Simulation summary

When RbMnP in P4/nmm, tetragonal (at a temperature of 600 K) is calculated with r²SCAN+rVV10, the wavenumber below which vibrational modes carry 50% of the heat current is 48 cm^-1 and the wavenumber below which vibrational modes carry 90% of the heat current is 122 cm^-1.

We ran r2SCAN meta-GGA on CsK2AuO2 in Pnma and found that its b-axis electron effective mass is 0.59 m0, its electron effective mass along [001] is 2.9 m0 and its me* along a is 4.0 m0.

When Cd₃HgZn₂Se₆ in Cm, monoclinic is calculated with HSEsol, the mh* (harmonic average over directions) is 0.249 m0.

When C₅H₆O₂S₃Se in P2₁/c, monoclinic is calculated with r²SCAN+rVV10, the volume per atom is 12 Å³ per atom. Measurements on C5H6O2S3Se (P21/c) find a volume of 12.50 Å³/atom (diffraction).

We ran r²SCAN+rVV10 on LaY2AcSe4 in P2/m and found that its ħω_p (intraband, unscreened) is 5.19 eV, its minimum unscreened ħω_p over polarizations is 5.09 eV, its first (lowest) plasmon energy is 2.65 eV, its transparency window width above the plasmon energy is 0.00 eV, its −ε1/ε2 at 633 nm is 1.4 and its solar absorptance at zero transmittance is 35 %.

When C₁₈H₁₄BrNO₂ in P1̄, triclinic is calculated with r²SCAN+rVV10, the electron effective mass along a direction 13° from [001] is 1.9 m0, the me* at 19° from b is 10 m0 and the electron mass in a direction 6° away from the perpendicular to the b–c plane is 22 m0.

We ran r2SCAN meta-GGA on Ti₂MoNi in P4/mmm, tetragonal and found that its perceptual lightness L* is 83, its CIELAB red-green coordinate a* is -1, its yellowness (b*) is 6 and its C* value in CIELAB color space is 7.

When VSi₂ in I4/mmm, tetragonal is calculated with r2SCAN meta-GGA, the volume-normalised absorption cross-section of a small spherical particle in water over 400–700 nm is 7.0 μm²/μm³ and the volume-normalised absorption cross-section of a small spherical particle in water over 700–1350 nm is 7.7 μm²/μm³.

When CuCrHfS4 in Imma is calculated with HSE06 hybrid DFT, the calculated direct gap Eg^dir is 1.11 eV and the calculated electronic band gap Eg with SOC included is 1.11 eV.

When K₂SeF₆ in P3̄m1, trigonal is calculated with r²SCAN shifted to the HSE06 gap, the refractive index perpendicular to the c axis at 589 nm is 1.67 and the index of refraction along c at a wavelength of 589 nm is 1.64.

We ran r2SCAN meta-GGA on La₃RuAu₂ in Cmmm, orthorhombic and found that its g(EF) is 0.66 per eV per atom.

We ran r2SCAN meta-GGA on NiRhSn4 in P4/mmm and found that its γ (most stable face and termination) is 0.58 J/m² and its WF of the most easily formed facet in its most stable termination is 4.50 eV.

We ran r2SCAN meta-GGA on Ti₂VRu in P4/mmm, tetragonal and found that its g(EF) is 0.59 per eV per atom.

When perovskite EuPdH₃ is calculated with r2SCAN meta-GGA, the H 1s PDOS per atom integrated over occupied states is 1.1 and the occupied H 1s band center relative to the Fermi level is -6.05 eV.

We ran r²SCAN+rVV10 with HSE06 band edges on a RbAu(100) (Pm3̄m)/LiOH(001) (P4/nmm) junction and found that its valence-band offset (RbAu minus LiOH) is 4.88 eV and its conduction-band offset (RbAu minus LiOH) is -1.13 eV.

When Sr4PdPt3 in Pmm2 is calculated with r2SCAN meta-GGA, the plasma frequency is 1.29 eV, the rms electron group velocity at EF is 3.50 ×10⁵ m/s, the λ × ρ0 is 122 ×10⁻¹⁶ Ω m², the minimum plasma energy ħω_p is 0.94 eV, the maximum Drude plasma frequency is 1.59 eV and the product of resistivity and electron mean free path along the most favourable axis is 74.0 ×10⁻¹⁶ Ω m².

We ran HSE06 hybrid DFT on YInSnBr₆ in P312, trigonal and found that its calculated direct gap Eg^dir is 3.54 eV, its calculated electronic band gap Eg with SOC included is 3.29 eV and its calculated spin-orbit-corrected direct band-gap energy is 3.47 eV.

When Cu₂PtNiAl₄ in Fmm2, orthorhombic is calculated with GGA-PBEsol, the volume per atom is 13 Å³ per atom.

We ran r²SCAN+rVV10 on ZrO₂(001) (P4₂/nmc) grown on Ba₃SiO₅(001) (I4/mcm) and found that its interface separation energy is 1.26 J/m², its closest atomic contact across the interface is 1.94 Å and its interface dipole (ID) is 3.55 eV.

We ran r²SCAN shifted to the HSE06 gap on Sr₆ScGa(BO₃)₆ in R3̄, rhombohedral and found that its long-wavelength refractive index is 1.72, its optical permittivity ε_opt is 2.95, its n at 589 nm is 1.73, its optical anisotropy Δn in the long-wavelength limit is 0.010, its birefringence Δn at 589 nm is 0.010 and its Abbe value is 67.

When Zr3CuAl3Ge2 in P-62m is calculated with r2SCAN meta-GGA, the ΔEf is -0.6 eV atom⁻¹.

When C₂H₃N in P2₁/c, monoclinic (pressure: 6 GPa) is calculated with r²SCAN+D3(BJ), the wavenumber of the lowest-lying optical phonon at the Brillouin zone centre (negative if imaginary) is 100.2 cm^-1.

We ran SG4 on Ga₅N₄P in I4̄m2, tetragonal (biaxial ε∥ = +1%, (001) plane) and found that its volume per atom is 13 Å³ per atom.

We ran r²SCAN with HSE06's shift on amorphous aluminum hafnium oxide (Hf/(Al+Hf) = 0.37) (remark: a learned potential made the glass) and found that its calculated optical gap E_opt from Tauc extrapolation is 5.876 eV and its refractive index n at λ = 633 nm is 1.843.

When YScCr₂O₆ in R3, rhombohedral is calculated with r²SCAN+U, the shear modulus G is 89.5 GPa, the elastic modulus is 231 GPa, the transverse contraction ratio is 0.29, the ρ is 5.07 g/cm³, the bulk modulus is 173 GPa and the A^U is 0.37.

We ran r²SCAN+U+rVV10 on NaAgMn₂Br₆ in R3, rhombohedral and found that its density-of-states mass of conduction electrons is 0.23 m0, its effective density of states in the conduction band at room temperature is 2.8e+18 per cm³, its CB1–CB2 separation within the CBM spin channel is 0.56 eV, its energy separation to the opposite-spin conduction band minimum is 0.03 eV, its hole mass is 3.0 m0 and its density-of-states mass md* for holes is 2.8 m0.

We ran r2SCAN meta-GGA on α-Ca₃Al₂N₄ and found that its r2SCAN band gap without spin-orbit coupling is 2.85 eV.

We ran r2SCAN meta-GGA on BaIrO₃ in P6₃mc, hexagonal and found that its shear modulus G is 14.2 GPa, its elastic modulus is 39.8 GPa, its transverse contraction ratio is 0.40, its ρ is 8.51 g/cm³, its bulk modulus is 67.8 GPa and its A^U is 70. Measurements on BaIrO3 (5H, C2/m) find a density of 9.08 g/cm³ (crystallographic density).

We ran r2SCAN meta-GGA on Rh₄SiAs₃ in Pm, monoclinic and found that its elastic stiffness C46 is -0.5 GPa.

When C₁₂H₁₀Cl₂N₂O₄Pd in P1̄, triclinic is calculated with r²SCAN+rVV10, the energy above the ground-state hull is 204 meV per atom, the cohesive energy Ec is 5.02 eV atom⁻¹ and the ρ is 2.14 g/cm³.

When Cd₂SeS in P3m1, trigonal (2/2 superlattice) is calculated with r2SCAN meta-GGA, the volume per atom is 27 Å³ per atom.

We ran r²SCAN+rVV10 on ErAgTe2 in P-421m and found that its in-plane (ab) electron effective mass is 0.85 m0 and its electron effective mass along [001] is 0.26 m0.